Computed values

- orthorhombic lanthanum yttriate: an estimate of Ce³⁺'s light (r2SCAN+U ΔSCF and a learned potential's force constants, scaled to measurement) predicted energy of the 5d–4f luminescence of Ce³⁺ 3.46 eV
- B-type gadolinium disilicate: an estimate of Ce³⁺'s light (r2SCAN+U ΔSCF and a learned potential's force constants, scaled to measurement) predicted energy of the 5d–4f luminescence of Ce³⁺ 3.30 eV
- NaLi2CaAlSiN4 (Pc): an estimate of Ce³⁺'s light (PBEsol ΔSCF and a learned potential's force constants, scaled to measurement) predicted energy of the 5d–4f luminescence of Ce³⁺ 2.05 eV
- SrAlSiN3 (P21): an estimate of Ce³⁺'s light (PBEsol ΔSCF and a learned potential's force constants, scaled to measurement) predicted energy of the 5d–4f luminescence of Ce³⁺ 2.56 eV